First-principles data

rutile OsO₂, at 2.5 GPa by PET-OMAD-S (machine-learned potential) (remark: without LO-TO splitting) → top optical phonon 741 cm-1; vs measured: OsO2 (rutile, P42/mnm) at ambient pressure: highest zone-centre phonon = 727 cm⁻¹ (B2g, highest of Raman-active modes only, Raman scattering)
Ga₂BP₃ [P3m1] by PBEsol (remark: without LO-TO splitting) → top optical phonon 718 cm-1
CsInO2 [I-42d] by r2SCAN (remark: without LO-TO splitting) → top optical phonon 685 cm-1
zircon (ZrSiO₄) by LDA (remark: without LO-TO splitting) → top optical phonon 1021 cm-1; vs measured: highest zone-centre phonon = 1008 cm⁻¹ (zircon, tetragonal, Raman spectroscopy)
LiSrAs [Pnma] by r2SCAN+rVV10 (remark: without LO-TO splitting) → top optical phonon 362 cm-1
hexagonal close-packed Y, (0001) biaxial strain, ε = +1% by PBEsol (remark: without LO-TO splitting) → top optical phonon 158 cm-1
YSc₂InN₄ [Cmmm] by PET-OMAD-S+D3(BJ) (machine-learned potential) (remark: without LO-TO splitting) → top optical phonon 642 cm-1
AuCu3-type ScIn₃, lattice fixed to that of YIn₃ by PBE (remark: without LO-TO splitting) → top optical phonon 153 cm-1
K2NiF4-type Ba₂SnO₄ by PBEsol (remark: without LO-TO splitting) → top optical phonon 605 cm-1
ZnSe, at 2 GPa by PBE (remark: without LO-TO splitting) → top optical phonon 206 cm-1; vs measured: ZnSe (zinc blende, F-43m) at ambient pressure: highest zone-centre phonon = 205 cm⁻¹ (powder, 300 K, Raman scattering)
beta-InGaO₃ by r2SCAN+rVV10 (remark: without LO-TO splitting) → top optical phonon 734 cm-1
defect chalcopyrite HgAl₂Se₄ [I4̄] by r2SCAN (remark: without LO-TO splitting) → top optical phonon 374 cm-1
ordered CsCuCl₁.₅Br₁.₅ [Cm] by SevenNet-0+D3(BJ) (machine-learned potential) (remark: without LO-TO splitting) → top optical phonon 222 cm-1
KGaSe2 [I4/mcm] by r2SCAN+rVV10 (remark: without LO-TO splitting) → top optical phonon 279 cm-1
L11 PtCu [R-3m] by LDA (remark: without LO-TO splitting) → top optical phonon 260 cm-1
ordered Ga₀.₅Al₀.₅Sb [P4̄m2] by PBEsol (remark: without LO-TO splitting) → top optical phonon 325 cm-1
InYAl2N4 [I-4] by PET-MAD-S 1.6 (machine-learned potential) (remark: without LO-TO splitting) → top optical phonon 703 cm-1
B1 CsF by PBE (remark: without LO-TO splitting) → top optical phonon 103 cm-1; vs measured: CsF (Fm-3m): highest zone-centre phonon = 127 cm⁻¹ (film, far-infrared transmission)
KHgAs [P6₃/mmc] by PBEsol (remark: without LO-TO splitting) → top optical phonon 159 cm-1
ordered Ga₀.₅Al₀.₅N [R3̄m] by PBEsol (remark: without LO-TO splitting) → top optical phonon 683 cm-1
Ag₂H [P3̄m1] by PBEsol (remark: without LO-TO splitting) → top optical phonon 440 cm-1
TaNbSi [P3m1] by PBEsol (remark: without LO-TO splitting) → top optical phonon 423 cm-1
fluorite-type PtAl2 [Fm-3m], +4.5% biaxial strain in the (110) plane by PET-OMAD-S (machine-learned potential) (remark: without LO-TO splitting) → top optical phonon 295 cm-1
VW3N4 [P-6m2] by r2SCAN (remark: without LO-TO splitting) → top optical phonon 587 cm-1
ordered Mg₀.₅Cd₀.₅Se [R3̄m] by PBEsol (remark: without LO-TO splitting) → top optical phonon 248 cm-1
Li₄Al₃Ge₃O₁₂I sodalite by r2SCAN (remark: without LO-TO splitting) → top optical phonon 919 cm-1
CrB-type NbB [Cmcm] by PET-OMAD-S (machine-learned potential) (remark: without LO-TO splitting) → top optical phonon 584 cm-1
TlCuThTe3 [Cmcm] by r2SCAN+rVV10 (remark: without LO-TO splitting) → top optical phonon 158 cm-1
nitratine (NaNO₃) [R3̄c], at 5 GPa by PBEsol (remark: without LO-TO splitting) → top optical phonon 1449 cm-1; vs measured: NaNO3 (R-3c): highest zone-centre phonon = 1384 cm⁻¹ (powder, film, micro-Raman)
CuAl₃ [P4/mmm] by PBEsol (remark: without LO-TO splitting) → top optical phonon 289 cm-1
δ′-NbN [P6₃/mmc], (0001) biaxial strain, ε = -1% by PBEsol (remark: without LO-TO splitting) → top optical phonon 672 cm-1
silver subfluoride (Ag₂F) [P3̄m1] by MACE-MPA-0 (machine-learned potential) (remark: without LO-TO splitting) → top optical phonon 245 cm-1